With r2SCAN meta-GGA, we obtain for monoclinic AuSc4TeSe2 (space group P2/m, monoclinic) a calculated Eg (with SOC) of 0.00 eV.
Calculations on monoclinic YPd2Sn (space group P21/m, monoclinic) with r2SCAN meta-GGA yield a calculated Eg (with SOC) of 0.00 eV. When YPd2Sn (Fm-3m) is measured, the band gap is 0 eV (a metal, no gap).
Calculations on orthorhombic W2CoB2 (space group Immm, orthorhombic) with r2SCAN meta-GGA yield a calculated Eg (with SOC) of 0.00 eV.
With HSE06 hybrid DFT, we obtain for a disordered solid solution of Ga0.933B0.067P (space group P63mc, hexagonal) a calculated Eg (with SOC) of 2.10 eV, a calculated minimum direct band gap of 2.17 eV and a calculated bandgap bowing coefficient b of 1.19 eV.
Calculations on monoclinic Ni3TeSe (space group P21/m, monoclinic) with r2SCAN meta-GGA yield a calculated Eg (with SOC) of 0.00 eV.
Calculations on monoclinic MoPd6Pt2 (space group C2/m, monoclinic) with r2SCAN meta-GGA yield a calculated Eg (with SOC) of 0.00 eV.
Calculations on CrB-type HfAl (space group Cmcm) with r2SCAN meta-GGA yield a calculated Eg (with SOC) of 0.00 eV.
With r2SCAN+rVV10, we obtain for orthorhombic InSn4Te5 (space group Immm, orthorhombic) a calculated Eg (with SOC) of 0.00 eV.
With r2SCAN+rVV10, we obtain for hexagonal SrAu3Bi3 (space group P63/m, hexagonal) a calculated Eg (with SOC) of 0.00 eV.
With HSE06 hybrid DFT, we obtain for hexagonal Ta3SiS6 (space group P63/mcm, hexagonal) a calculated Eg (with SOC) of 0.00 eV.
Calculations on rhombohedral La2Pd6SnB (space group R-3m, rhombohedral) with r2SCAN meta-GGA yield a calculated Eg (with SOC) of 0.00 eV.
Calculations on rhombohedral As16Te3 (space group R-3m, rhombohedral) with HSE06 hybrid DFT yield a calculated Eg (with SOC) of 0.00 eV.
With HSE06 hybrid DFT, we obtain for orthorhombic Sr2SnTeSe5 (space group Cmc21, orthorhombic) a calculated Eg (with SOC) of 0.00 eV.
With r2SCAN meta-GGA, we obtain for Sc2TaGe2 (space group P4/mbm) a calculated Eg (with SOC) of 0.00 eV.
With HSE06 hybrid DFT, we obtain for a disordered solid solution of CuAl0.643B0.357Se2 (space group I-42d, tetragonal) a calculated Eg (with SOC) of 2.38 eV.
Calculations on monoclinic TlBa5I5 (space group C2/m, monoclinic) with HSE06 hybrid DFT yield a calculated Eg (with SOC) of 0.00 eV.
With r2SCAN+rVV10, we obtain for monoclinic InSn5Te6 (space group C2/m, monoclinic) a calculated Eg (with SOC) of 0.00 eV.
With r2SCAN meta-GGA, we obtain for orthorhombic TaGa3 (space group Imm2, orthorhombic) a calculated Eg (with SOC) of 0.00 eV.